Simulation summary

- Ag6CoF12 [P-1]: HSE06 sizes of the largest moments within atomic spheres (Co) 3.16 μB, sizes of the largest moments within atomic spheres (Ag) 0.46 μB, sizes of the largest moments within atomic spheres (F) 0.14 μB
- KHS [P21/m], +2.4% biaxial strain in the (001) plane: r2SCAN+D3(BJ) volume 23.3 Å³ per atom
- LiSbPo2 [C2/c]: r2SCAN+rVV10 field gradient Vzz (Li) 0.05 ×10²¹ V/m², field gradient's asymmetry (Li) 0.02, quadrupole coupling size (Li) 0.047 MHz, highest NQR line (Li) 0.024 MHz, field gradient Vzz (Sb) 9.89 ×10²¹ V/m², field gradient's asymmetry (Sb) 0.41
- NaBaIrF6 [P312]: r²SCAN electron density of states mass 12 m_e, effective density of conduction states at 300 K 1e+21 per cm³, distance to the next conduction band 0.07 eV, hole density of states mass 45 m_e, effective density of valence states at 300 K 7.6e+21 per cm³, distance to the next valence band 0.00 eV
- NbRuP [Pnma], electrons: r2SCAN+SOC (remark: The undoped crystal's own electrons and holes change the coefficient by 10 μV/K or more up to 10²¹ per cm³ at 300 K, up to 10²¹ at 600 K and up to 10²¹ at 900 K, and the second set's often at heavier doping and lower temperature too. Those values hang on the overlap, and on giving electrons and holes the same relaxation time. r2SCAN can close a real gap. HSE06 gives these bands no gap) highest power factor over relaxation time (300 K) 0.46 ×10¹⁰ W/(m K² s), highest power factor over relaxation time (600 K) 2.1 ×10¹⁰ W/(m K² s), highest power factor over relaxation time (900 K) 2.5 ×10¹⁰ W/(m K² s)
- CsCrGeTe3 [P21/m]: r2SCAN+rVV10 volume 33.4 Å³ per atom
- MgAl2Se2S2 [R-3m]: r2SCAN and r2SCAN+rVV10 highest polar longitudinal frequency 581 cm-1
- rhombohedral perovskite lanthanum orthochromite: r2SCAN+U and HSE06 electronic permittivity 4.95, ionic permittivity 19.6, refractive index 2.23, birefringence 0.043, reflectance below the gap 0.144, electronic polarisability 7.98 Å³ per formula unit
- rubidium platinocyanide [Imma], Ba substitutional on Rb (Ba_{Rb}), 4e site (0, 0.25, 0.72), in equilibrium with the decomposition products of the host: r2SCAN with HSE06 band edges (remark: further charges may be stable) formation energy with Fermi level in mid gap -0.42 eV
- chalcopyrite zinc germanium diphosphide, biaxial ε∥ = +1%, (110) plane: PBEsol lowest optical phonon at the zone centre (negative if imaginary) 94.54 cm⁻¹
- YSc2MgC [P4/mmm]: r²SCAN elastic constant (C11) 155 GPa, elastic constant (C12) 58.5 GPa, elastic constant (C13) 33.6 GPa, elastic constant (C33) 167 GPa, elastic constant (C44) 59.8 GPa, elastic constant (C66) 71.2 GPa
- BaNi5Ge3 [Cmcm]: r²SCAN mean Bader charge (Ba) 1.24 e, mean Bader charge (Ni) -0.16 e, mean Bader charge (Ge) -0.15 e
- Zr2NbAl [Cmcm]: r²SCAN plasma frequency 2.94 eV, rms Fermi velocity 2.97 ×10⁵ m/s, resistivity times mean free path 18.1 ×10⁻¹⁶ Ω m², lowest plasma frequency 2.74 eV, highest plasma frequency 3.23 eV, resistivity times mean free path along best axis 15.6 ×10⁻¹⁶ Ω m²
- TaNb5Mo6 [Immm]: r²SCAN width of hyperbolic range 0.00 eV, mean interband ε2 from 800 to 2500 nm 31
- MgIrZnSi [P63mc]: r²SCAN plasma frequency 5.51 eV, rms Fermi velocity 10.5 ×10⁵ m/s, resistivity times mean free path 17.7 ×10⁻¹⁶ Ω m², lowest plasma frequency 1.87 eV, highest plasma frequency 6.62 eV, resistivity times mean free path along best axis 12.3 ×10⁻¹⁶ Ω m²
- BaSmCuS3 [Cmcm]: r²SCAN electron mass (along a) 0.36 m_e, electron mass (along b) 0.85 m_e, electron mass (along c) 0.94 m_e
- La3Ir0.75Ta0.25O7 [Cmcm], configurationally random alloy: r²SCAN volume 14.7 Å³ per atom
- glassy Sb0.39Te0.39As0.22: r2SCAN+rVV10 (remark: a learned potential made the glass; its conductivities tend to be high) Cahill-Pohl minimum thermal conductivity at 300 K 0.26 W/(m K), Cahill-Pohl minimum thermal conductivity at high temperature 0.27 W/(m K), longitudinal speed of sound 2.35 km/s, transverse speed of sound 1.26 km/s
- ordered Sr0.5Ca0.5YSe2 [P2/m]: r2SCAN+rVV10 volume 25.5 Å³ per atom
- TiSi2 [P6422]: HSE06 volume 13.9 Å³ per atom [measured: TiSi2 (Fddd): volume = 14.14 Å³/atom (diffraction)]
- PbYAgF6 [P-31c]: HSE06 calculated least direct gap 5.37 eV, calculated band gap with spin-orbit coupling 4.85 eV, calculated least direct gap with spin-orbit coupling 5.06 eV
- Ba2MgAgAl4 [C2/m], +1.6% [010] uniaxial strain: PBEsol density of states within about 0.2 eV of the Fermi level 0.723 states/eV per atom, uniaxial stress, positive in tension 0.994 GPa
- MnAl2Sn [P4/nmm]: r²SCAN largest atomic moment 3.31 μB, magnetisation 0.00 T, size of the spin polarisation at Fermi level 0.00 %, lead of parallel spins over the best other order -91 meV per magnetic atom
- CrRuPt2 [P4/mmm]: r²SCAN colour CIELAB (L*) 84, colour CIELAB (a*) 0.00, colour CIELAB (b*) -3, colour CIELAB (C*) 3